Computed values

## MoHfCN [P3m1, No. 156], (11$\bar{2}$0)-oriented surface, film thickness 4.5 Å
r²SCAN results
surface energy γ: 2.82 J/m^2

## W$_{2}$Ta [Fmmm, No. 69], (001)-oriented surface, film thickness 6.7 Å
GGA-PBEsol results
average nearest-neighbour interatomic distance: 2.741 angstrom
separation of the film's two opposite outermost atomic planes: 4.463 angstrom
shortest interatomic distance: 2.741 angstrom

## cubic ReO$_{3}$, (111) plane strained biaxially by -2%
GGA-PBEsol results
average v$_{F}$: 8.912 10⁵ m/s
directionally averaged bare plasma frequency: 5.907 eV
in-plane Drude plasma frequency: 5.849 eV
c-axis unscreened plasma energy: 6.021 eV
direction-averaged resistivity scaling figure of merit (ρ$_{0λ}$): 12.74 10⁻¹⁶ Ω m²
ρ$_{0λ}$ within the basal plane: 12.87 10⁻¹⁶ Ω m²
experimental value: ReO3 (Pm-3m): plasma energy = 5.5 eV (by Drude analysis of optical data, on a bulk sample); unstrained ReO3 (Pm-3m): plasma energy = 5.5 eV

## Zn3TeO6 [R3]
r2SCAN+rVV10 results
magnetization M: 0.00 μ_B/atom

## CaSrSiO$_{4}$ [Pnma, No. 62], species: CO2 H2O
r²SCAN results
−ΔE$_{rxn}$ for CO$_{2}$ uptake: 1.71 eV per molecule
CO$_{2}$ mass uptake (step 1): 10.0 %
−ΔE$_{rxn}$ for H$_{2}$O uptake: 0.77 eV per molecule
H$_{2}$O mass uptake (step 1): 2.9 %

## AlICl$_{4}$ [C2/c, No. 15]
HSE results
calculated min. direct gap: 2.73 eV

## Al$_{6}$VTa [Cmmm, No. 65]
GGA-PBE results
calculated band gap: 0.00 eV

## K$_{2}$UO$_{5}$ [Immm, No. 71], element: O
r²SCAN results
avg. screening shift (O 1s): 1.44 eV